DFT results

Within HSE06+SOC, holes in BaZnSi (space group P63/mmc) is found to have a highest power factor over relaxation time (600 K) of 1.1 ×10¹⁰ W/(m K² s) and a highest power factor over relaxation time (900 K) of 4.4 ×10¹⁰ W/(m K² s). Within r²SCAN, the Ca-Ag-Zn-Al compound Ca2Ag3ZnAl4 (space group P-4m2) is found to have an electrons per atom (filled shells, Ag 4d) of 9.8, a band centre from the Fermi level (filled shells, Ag 4d) of -5.66 eV, an electrons per atom (filled shells, Zn 3d) of 9.9, a band centre from the Fermi level (filled shells, Zn 3d) of -7.51 eV, an electrons per atom (filled shells, Al 3p) of 2.7 and a band centre from the Fermi level (filled shells, Al 3p) of -2.55 eV. magnesium nickel hydride (MgNi2H3) (space group Cmce) was studied in r²SCAN, where its unscreened plasma energy of free electrons equals 4.03 eV, its least unscreened plasma energy over polarisations equals 3.37 eV, its lowest plasmon equals 18.88 eV, its sunlight absorbed by an opaque piece equals 60 %, its daylight through a 10 nm film equals 54 % and its width of hyperbolic range equals 0.00 eV. Within r²SCAN, the Sr-Al compound SrAl2 (space group P4/nmm) is found to have a states at the Fermi level per eV per atom of its element (Sr 4d) of 0.20 and a states at the Fermi level per eV per atom of its element (Al 3p) of 0.13. monoclinic As2Zn (geometry optimized with r2SCAN) was studied in PBE0, where its calculated band gap equals 1.5 eV. In the lab, it shows a band gap of 1.05 eV (monoclinic, exciton optical spectroscopy). Within r²SCAN, Sr2RhIrAl4 (space group Amm2) is found to have a resistivity times mean free path along worst axis of 50.5 ×10⁻¹⁶ Ω m². rubidium iron fluoride (Rb2FeF5) (space group P4/mmm) was studied in HSE06, where its calculated least direct gap equals 4.88 eV. Within r²SCAN, titanium palladium antimonide (Ti2Pd3Sb) (space group C2/m) is found to have a magnetisation of 0.18 T and a spin polarisation at Fermi level of 18 %. CdAlB4 (space group P6/mmm) was studied in PBEsol, where its volume equals 10 Å³/atom. Within HSE06, Y3ScSi2C (space group Immm) is found to have a calculated band gap of 0.0 eV. Y5RhSe4 (space group I4/mmm) was studied in r²SCAN, where its field gradient Vzz (Rh) equals 14.8 ×10²¹ V/m² and its field gradient's asymmetry (Rh) equals 0.00. silver bismuth aluminum selenide (Ag2BiAlSe4) (space group Pmn21) was studied in r2SCAN+rVV10, where its energy above hull equals 83 meV/atom, its cohesive energy equals 3.37 eV/atom, its density equals 5.95 g/cm³ and its formation energy with spin-orbit coupling equals -0.410 eV/atom. Within HSE06, the S_{C}–S_{C} complex in diamond (C) (remark: S_C–S_C(+3) may not be converged) is found to have a binding energy (positive if they attract) (S_C(+1) + S_C(+2) → S_C–S_C(+3)) of -2.06 eV. CuIn24As7Se48 (space group P1) was studied in r2SCAN+rVV10, where its bulk modulus equals 28 GPa. Within rev-vdW-DF2, 1T-NbS2 (space group P-3m1) (under an applied pressure of 1.5 GPa) is found to have a volume of 19 Å³/atom. Within r²SCAN, O4PbSiSr (space group P212121) (remark: signs depend on the cell's orientation) is found to have a piezoelectric stress coefficient (e14) of 0.22 C/m², a piezoelectric stress coefficient (e25) of 0.03 C/m² and a piezoelectric stress coefficient (e36) of 0.32 C/m².